Within r²SCAN, LiZn4P3 in #166 is found to have an electron effective mass of 0.26 m0. Within r²SCAN, Y2NiGa7 in P4mm is found to have a real part of the relative permittivity at 633 nm of -3.5 and an Im(ε) at 633 nm of 31. ErAu3 in #59 was studied in r²SCAN, where its cell volume per atom equals 19.3 Å³ per atom. Within DD-RSH-CAM, O vacancy in La3AlO6 in Cmc21 (site 8b at 0.16 0.01 0.27) is found to have an ε(-1/-2) − Ev of 6.52 eV and an Ec − ε(-1/-2) of 0.64 eV. Within r²SCAN, EuMgH4 in #36 is found to have a bulk modulus B0 of 43 GPa. Pb3Sn3S4Se2 in P3m1 was studied in LAK (remark: doubtful: it relaxed to a cell whose proportions differ from the given one's by over 8%), where its cell volume per atom equals 29.8 Å³ per atom. Within r2SCAN+rVV10, Sn4Sb2AsSe in #42 is found to have a density of electronic states at εF of 0.31 per eV per atom. A missing phosphorus atom in ordered MgSn0.5Si0.5P2 in #82 (under the most favorable growth conditions for the defect) was studied in r2SCAN with HSE06 band edges, where its defect formation energy at the valence band maximum (q = -3) equals 9.60 eV. Within r²SCAN, Co13Pd3 in Amm2 is found to have a G-modulus of 80 GPa and a Young's modulus (Y) of 212 GPa. Within r²SCAN, Cr2N in #60 is found to have a mean Bader atomic volume of chromium of 10.9 Å³ and a mean Bader atomic volume of nitrogen of 9.5 Å³. Within r2SCAN shifted to the HSE06 gap, NaAg4F5 in I4/m is found to have a calculated E_onset − Eg of 0.16 eV, an energy at which direct absorption first reaches 10 per micrometre of 3.15 eV, a coefficient of direct absorption for 589 nm light of 2.2 per μm and an ideal solar cell efficiency η (thickness L = 0.5 μm, direct absorption) of 20.5 %. Within MS-B86bl, FeO in P42/mmc (on the lattice of CuO) is found to have a density of electronic states g(E) within roughly 0.2 eV on either side of the Fermi level of 1.039 states/eV per atom, a ⟨vF⟩ of 1.749 10⁵ m/s, a spin polarisation in the vicinity of the Fermi level of -45.74 % and a maximum site-projected spin moment of 3.017 μB. When FeO (Fm-3m) is measured, the ordered moment is 4.03 μB (for Fe, for the composition Fe₀.₉₉O, at 8 K, by neutron diffraction, on a powder). InSb2S4Cl in #12 (T = 300 K) was studied in r2SCAN+rVV10, where its cubic anharmonic force as a percentage of the harmonic force at classical thermal displacements equals 17, its four-phonon scattering as a percentage of all scattering of heat-carrying phonons equals 15 and its coherences' conductivity κC as a percentage of total lattice thermal conductivity equals 19. BaCN2 in #12 was studied in GGA-PBEsol, where its calculated band gap equals 2.93 eV. Within r²SCAN, LaFe2SiB in #107 is found to have a mean Bader atomic volume of lanthanum of 21.3 Å³, a mean Bader atomic volume of iron of 12.3 Å³, a mean Bader atomic volume of silicon of 19.1 Å³ and a mean Bader atomic volume of boron of 12.5 Å³. Within GGA-PBEsol, Ti3TaC2 in #166 is found to have a lowest zone-center optical phonon frequency (negative if imaginary) of 146.4 cm^-1, a basal-plane ρe-ph at 300 K of 32.06 μΩ cm, a phonon contribution to the c-axis resistivity at 300 K of 36.25 μΩ cm, an e-ph coupling constant of 0.478 and an electron MFP at 300 K of 3.913 nm.